formula  space group  case  theory  result  measured
baddeleyite (ZrO$_{2}$)  -  aluminum on the zirconium site (Al$_{\mathrm{Zr}}$)  r²SCAN  acceptor ionization energy (0/1-) 0.26 eV  -
Na$_{3}$VO$_{4}$·3H$_{2}$O  R3, No. 146  -  r²SCAN  distance to the convex hull 0.0 meV atom⁻¹; cohesive energy per atom 4.13 eV atom⁻¹; calculated density 2.49 g/cm³  -
BaAgSi  Immm  -  r²SCAN  heat of formation -0.38 eV atom⁻¹  -
LaFeO$_{3}$  Imma, No. 74  -  r2SCAN+U  band gap pressure coefficient -4.0 meV/GPa; calculated ∂E$_{g}$/∂(ln V) 0.71 eV; calculated direct-gap volume deformation potential a$_{V}$ 0.71 eV; volume scaling exponent of the magnetic moment 0.12; B 178 GPa  LaFeO3 (Pnma): bulk modulus 170 GPa (powder, 290 K, high-pressure neutron diffraction to 5.5 GPa)